{"formula": "GaS (gallium monosulfide)", "sg": "Pnnm, No. 58", "xc": "DFT (r2SCAN)", "calculated least direct gap [eV]": 2.11, "experiment": "GaS (P63/mmc): smallest direct gap 3.05 eV"}
{"formula": "TiSe2 (titanium(IV) selenide)", "sg": "R-3m, No. 166", "xc": "optB88-vdW", "density of states within about 0.2 eV of the Fermi level [states/eV per atom]": 0.312, "mean Fermi velocity [10⁵ m/s]": 3.609}
{"formula": "AgYSrTe3", "sg": "P21/m, No. 11", "xc": "r2SCAN+rVV10", "shear modulus [GPa]": 19.5, "Young's modulus [GPa]": 50.2, "Poisson ratio": 0.29, "density [g/cm³]": 5.89, "hydrostatic bulk modulus [GPa]": 38.6, "universal anisotropy index": 1.2}
{"formula": "tetragonal Bi2MgO6(110) with a cubic RbBr(110) overlayer, lattice match 2", "xc": "r2SCAN+rVV10", "work of separation [J/m²]": 0.678, "shortest distance across [Å]": 2.55, "interface dipole [eV]": -2.60}
{"formula": "Tl2Se2O5", "sg": "P1, No. 1", "xc": "DFT (r2SCAN)", "formation energy [eV per atom]": -0.87}
{"formula": "YPrO2", "sg": "R-3m, No. 166", "xc": "TM", "calculated band gap [eV]": 0.00}
{"formula": "Cd2SrTeO6", "sg": "R-3, No. 148", "xc": "GW (G0W0@HSE06)", "calculated smallest direct gap [eV]": 3.955}
{"formula": "wolframite-type ScTaO4", "sg": "P2/c", "case": "interstitial O", "xc": "hybrid DFT (HSE06)", "zero phonon line (electron capture at charge +1) [eV]": 4.75, "relaxation energy (electron capture at charge +1) [eV]": 1.51, "mean phonon energy (electron capture at charge +1) [meV]": 77, "lower bound on the Huang Rhys factor (electron capture at charge +1)": 19.7, "classical barrier to nonradiative capture (electron capture at charge +1) [eV]": 1.73, "emission peak if radiative (electron capture at charge +1) [eV]": 3.24}